Calculated properties

Q: What does r²SCAN give for ZrIr2Zn in P4/mmm?
A: The reflectance (450 nm) is 48 %, the reflectance (550 nm) is 55 %, the reflectance (633 nm) is 54 % and the reflectance (650 nm) is 53 %.

Q: What does r2SCAN+rVV10 give for C3H6N8 in P-1?
A: The electron density of states mass is 10 m_e, the effective density of conduction states at 300 K is 8.3e+20 per cm³, the distance to the next conduction band is 0.28 eV, the hole mass is 3.8 m_e, the hole density of states mass is 8.7 m_e and the effective density of valence states at 300 K is 6.5e+20 per cm³.

Task: estimate the r²SCAN result for Y3RuZn8 in R3m.
Answer: unscreened plasma energy of free electrons 2.77 eV, least unscreened plasma energy over polarisations 2.26 eV, lowest plasmon 13.86 eV, plasmonic quality −ε1/ε2 at 633 nm 0.12, sunlight absorbed by an opaque piece 42 % and daylight through a 10 nm film 23 %

Q: What does HSE06 give for LiH2SI in Pmma?
A: The calculated band gap is 4.70 eV.

Task: estimate the r²SCAN result for BaCoGa2 in Cmcm.
Answer: shear modulus 26.3 GPa, Young's modulus 66.7 GPa, Poisson ratio 0.27, density 6.14 g/cm³, hydrostatic bulk modulus 46.8 GPa and universal anisotropy index 0.64

Q: What does r²SCAN give for ScRh3Sn2 in P-3m1?
A: The interband ε2 (3 eV) is 14 and the interband ε2 (5 eV) is 9.6.

Q: What does r2SCAN+rVV10 give for GeS2 in P42/nmc (remark: without LO-TO splitting)?
A: The top optical phonon is 434 cm-1.

Q: What does r2SCAN + spin-orbit coupling give for hole carriers in CuIn2AsTe2 in I-4m2 (remark: The undoped crystal's own electrons and holes change the coefficient by 10 μV/K or more up to 10¹⁹ per cm³ at 300 K, up to 10¹⁹ at 600 K and up to 10²⁰ at 900 K, and the second set's often at heavier doping and lower temperature too. Those values, of which some even have their sign reversed, hang on the gap, and on giving electrons and holes the same relaxation time. r2SCAN usually makes a gap too narrow. HSE06 gives these bands a gap of 0.44 eV)?
A: The highest power factor over relaxation time (900 K) is 36 ×10¹⁰ W/(m K² s).

Q: What does r²SCAN give for TlAg2AuF8 in P-1?
A: The electron mass (at 28° from [1−10]) is 0.54 m_e, the electron mass (at 13° from [110]) is 0.58 m_e and the electron mass (at 7° from [1−11]) is 0.87 m_e.

Task: estimate the r²SCAN result for MnCu4Sn in F-43m.
Answer: plasma frequency 3.75 eV, rms Fermi velocity 7.01 ×10⁵ m/s and resistivity times mean free path 25.7 ×10⁻¹⁶ Ω m²

Q: What does HSE06 give for beta-AuSe?
A: The calculated band gap is 0.00 eV.
When it is measured, the band gap is 0.7 eV (β, bulk).

Q: What does r2SCAN+rVV10 give for SrGa2Te4 in Cccm (evaluated at temperature T = 600 K)?
A: The lattice thermal conductivity (a) is 1.4 W/(m K), the lattice thermal conductivity (b) is 0.73 W/(m K) and the lattice thermal conductivity (c) is 0.74 W/(m K).

Q: What does r2SCAN+rVV10 give for BiCdO2F in P21/m?
A: The energy above hull is 46 meV/atom, the cohesive energy is 3.78 eV/atom, the density is 7.80 g/cm³ and the formation energy with spin-orbit coupling is -1.606 eV/atom.

Q: What does HSE06 + spin-orbit coupling give for CuGaTeSe in I212121?
A: The undoped conductivity over relaxation time (a, 600 K) is 7e-05 ×10¹⁸ per Ω m s, the undoped conductivity over relaxation time (a, 900 K) is 0.0047 ×10¹⁸ per Ω m s, the undoped conductivity over relaxation time (b, 600 K) is 6.5e-05 ×10¹⁸ per Ω m s, the undoped conductivity over relaxation time (b, 900 K) is 0.0044 ×10¹⁸ per Ω m s, the undoped conductivity over relaxation time (c, 600 K) is 6.8e-05 ×10¹⁸ per Ω m s and the undoped conductivity over relaxation time (c, 900 K) is 0.0045 ×10¹⁸ per Ω m s.

Task: estimate the r²SCAN result for LiZnPS4 in I-4.
Answer: mean Bader charge (Li) 0.89 e, mean Bader charge (Zn) 0.98 e, mean Bader charge (P) 1.58 e and mean Bader charge (S) -0.86 e

Task: estimate the r²SCAN result for a neutral vacancy on the Ru sublattice in TaRuSi in Ima2 (4a position, fractional coordinates 0, 0, 0.33, ruthenium-rich environment).
Answer: unrelaxed formation energy 2.21 eV and change of net moment 0.0 μB

Task: estimate the PET-OMat-S (machine-learned potential) result for AuInPd2 in P4/mmm.
Answer: energy of formation -0.39 eV/atom

Task: estimate the rVV10 result for C2F4 in P21/c (remark: doubtful: two programs disagree under rVV10).
Answer: volume 12.3 Å³/atom

Q: What does r2SCAN + spin-orbit coupling give for electrons in YOF in Fddd?
A: The Seebeck coefficient at 900 K (doping 1e+18 per cm³) is -567 μV/K, the Seebeck coefficient at 900 K (doping 1e+19 per cm³) is -370 μV/K, the Seebeck coefficient at 900 K (doping 1e+20 per cm³) is -184 μV/K and the Seebeck coefficient at 900 K (doping 1e+21 per cm³) is -69 μV/K.

Q: What does HSE06 give for Cd3ZnSe3Te in Pm (-0.8% biaxial strain in the (010) plane)?
A: The volume is 28.7 Å³/atom.

Task: estimate the r2SCAN+rVV10 result for Cs2CuVS4 in Fddd.
Answer: energy above hull 0.0 meV/atom, cohesive energy 4.12 eV/atom and density 3.69 g/cm³

Q: What does vdW-DF2 give for the (110) surface of Hf4CN in I41md (5.3 Å film) (remark: doubtful: it includes the strain energy of another functional's geometry)?
A: The surface energy is 1.93 J/m2.

Task: estimate the r²SCAN result for SrAgBi in P63mc.
Answer: lowest optical phonon at the zone centre (negative if imaginary) 24.34 cm⁻¹

Task: estimate the PET-OMAD-S (machine-learned potential) result for ZnInAl3 in Cm (remark: doubtful).
Answer: bulk modulus 61 GPa

Q: What does r2SCAN with HSE06 band edges give for Zn-site Al in ZnCN2 in I-42d (chemical potentials set by the host's decomposition products) (remark: further charges may be stable)?
A: The formation energy with Fermi level at valence band top (charge +1) is -1.28 eV, the formation energy with Fermi level at valence band top (charge 0) is 2.26 eV, the formation energy with Fermi level at valence band top (charge -1) is 6.03 eV, the formation energy with Fermi level at valence band top (charge -2) is 10.96 eV and the formation energy with Fermi level at valence band top (charge -3) is 15.73 eV.

Task: estimate the r2SCAN with HSE06 band edges result for Y-site Ga in cubic Y2O3 (Wyckoff position 8a at (0, 0, 0), chemical potentials most favourable to the defect).
Answer: formation energy with Fermi level in mid gap 1.56 eV

Task: estimate the PET-OMat-S (machine-learned potential) result for ScNb2Ru3 in P4/mmm.
Answer: elastic constant C44 71.70 GPa, Poisson's ratio (Hill average) 0.320, longitudinal speed of sound in a polycrystal 5.662 km/s, transverse speed of sound in a polycrystal 2.913 km/s and elastic Debye temperature 383.3 K

Q: What does r²SCAN give for Nd2Re3B6 in C2/c?
A: The elastic constant (C44) is 126 GPa, the elastic constant (C55) is 139 GPa, the elastic constant (C66) is 115 GPa, the elastic constant (C15) is 38.5 GPa, the elastic constant (C25) is -6.6 GPa and the elastic constant (C35) is -2.0 GPa.

Q: What does r2SCAN+rVV10 give for Ca2CoSi in R3m?
A: The states at the Fermi level is 0.80 per eV per atom.

Q: What does HSE06 give for LiCrVO4 in Imma?
A: The largest atomic moment is 2.43 μB, the magnetisation is 0.00 T and the lead of parallel spins over the best other order is -8 meV per magnetic atom.

Task: estimate the r²SCAN result for Rb3AsO4 in Pnma.
Answer: bulk modulus 35 GPa

Task: estimate the GGA-PBEsol result for fergusonite LaNbO4 in C2/c (remark: doubtful: the cell's symmetry or starting geometry may have kept it from a lower structure).
Answer: density 5.926 g/cm³, mean distance to the nearest neighbour 1.969 Å, lattice constant a 7.580 Å, lattice constant b 11.50 Å, lattice constant c 5.361 Å and β of the conventional cell 134.8 °
In the lab, it shows a density of 5.906 g/cm³ (monoclinic, powder, X-ray density, XRD unit cell) and a = 7.358, b = 11.538, c = 5.213 Å (single crystal, single-crystal X-ray diffraction, on the paper's own axes).